First-principles data

- rock-salt HfC (Fm-3m), at 4 GPa: DFT-PBEsol Poisson's ratio (Hill) 0.202, polycrystalline longitudinal sound velocity 6.409 km/s, transverse elastic wave velocity in the polycrystal 3.915 km/s, Debye temperature from elastic constants 561.9 K [measured: HfC (Fm-3m) at ambient pressure: Debye temperature 553 K (from elastic constants, per gram-atom of alloy); HfC (rock salt, Fm-3m) at ambient pressure: Poisson's ratio 0.17]
- antifluorite Na2S (No. 225): DFT-PBEsol Poisson's ratio (Hill) 0.242, polycrystalline longitudinal sound velocity 5.355 km/s, transverse elastic wave velocity in the polycrystal 3.122 km/s, Debye temperature from elastic constants 362.6 K
- Cr3Ge (No. 223): DFT-PBEsol Poisson's ratio (Hill) 0.260, polycrystalline longitudinal sound velocity 7.410 km/s, transverse elastic wave velocity in the polycrystal 4.221 km/s, Debye temperature from elastic constants 617.0 K
- B1 NaH: DFT-PBE Poisson's ratio (Hill) 0.175, polycrystalline longitudinal sound velocity 5.905 km/s, transverse elastic wave velocity in the polycrystal 3.705 km/s, Debye temperature from elastic constants 502.5 K
- rock-salt KBr, P = 3 GPa: DFT-PBE Poisson's ratio (Hill) 0.337 [measured: KBr (rock salt, Fm-3m) at ambient pressure: Poisson's ratio 0.275 (300 K, Hill average of single-crystal constants, ultrasonic pulse)]
- B1 KH: PET-OMAD-S (machine-learned potential) Poisson's ratio (Hill) 0.195, polycrystalline longitudinal sound velocity 4.340 km/s, transverse elastic wave velocity in the polycrystal 2.670 km/s, Debye temperature from elastic constants 312.9 K
- face-centered cubic Re: DFT-PBEsol Poisson's ratio (Hill) 0.282, polycrystalline longitudinal sound velocity 5.575 km/s, transverse elastic wave velocity in the polycrystal 3.073 km/s, Debye temperature from elastic constants 417.2 K [measured: Re (P63/mmc): longitudinal speed of sound 5.3 km/s (polycrystal), Debye temperature 416 K (low temperature); Re (hcp (A3), P63/mmc): Poisson's ratio 0.286; Re (hcp, P63/mmc): transverse speed of sound 2930 m/s]
- zinc-blende BeSe (No. 216): DFT-PBEsol Poisson's ratio (Hill) 0.225, polycrystalline longitudinal sound velocity 5.916 km/s, transverse elastic wave velocity in the polycrystal 3.526 km/s, Debye temperature from elastic constants 452.6 K